DFT results

compound & symmetry & system & measured & theory & remark & result \\
\hline
nickel monosilicide & P4/nmm, #129 & - & NiSi (Pnma): band gap 0 eV (metallic, no gap) & hybrid DFT (HSE06) & - & calculated band gap 0.00 eV \\
CaCu2O2 & I41/amd, #141 & - & - & r2SCAN+U+rVV10 & - & G-modulus 35.4 GPa; Young's modulus of elasticity 94.7 GPa \\
La6Bi2AsTe3 & C2/m & - & - & r2SCAN+rVV10 & - & As quadrupolar coupling constant CQ (absolute value) 10.1 MHz; highest ν_NQR(As) 5.38 MHz \\
Cd3Hg2SeTe4 & R3m, #160 & (10-10) plane strained biaxially by -0.8% & - & DFT (PBEsol) & without LO-TO splitting & ω_max(Γ) 165 cm-1 \\
La2MnCoSi6 & Amm2, #38 & - & - & hybrid DFT (HSE06) & - & formation energy -0.35 eV/atom \\
TlCuRhCl6 & C2, #5 & - & - & r2SCAN+U+rVV10 & - & volume per atom 25.6 Å^3/atom \\
Ca2CuFeO3Se & P4/nmm & (001) surface, ending in half a plane of Cu over Se & - & DFT (r2SCAN) & - & displacement of surface copper atoms away from the middle of the slab -0.76 Å \\
gibbsite ATH & - & - & highest zone-centre phonon 3620 cm⁻¹ (gibbsite, powder, infrared spectroscopy) & r2SCAN+rVV10 & without LO-TO splitting & ω_max(Γ) 3743 cm-1 \\
GeAs2Se4(10-17) & R-3m, #166 & terminated by a half-occupied layer of GeAs2Se2, with Se beneath, from the bulk band edges & - & hybrid DFT (HSE06) & - & E_vac − E_VBM 5.08 eV \\
Mg3CoAl3Si2 & P-62m, #189 & - & - & DFT (r2SCAN) & - & real part of the dielectric function at 633 nm 11; dielectric loss factor ε″ at 633 nm wavelength 30 \\
BeNaAgSiSe4 & I-4, #82 & I-4-ordered, unlike-pair fraction 100% & - & PET-OMat-S (machine-learned potential) & - & volume per atom 23.6 Å^3/atom \\
YAsS & P4/nmm, #129 & - & - & DFT (r2SCAN) & - & zz component of the Y electric-field-gradient tensor in its principal axis system 2.00 ×10²¹ V/m²; yttrium electric field gradient (EFG) asymmetry parameter 0.00; zz component of the As electric-field-gradient tensor in its principal axis system -31.9 ×10²¹ V/m²; arsenic electric field gradient (EFG) asymmetry parameter 0.00; As quadrupolar coupling constant CQ (absolute value) 240 MHz; highest ν_NQR(As) 120 MHz \\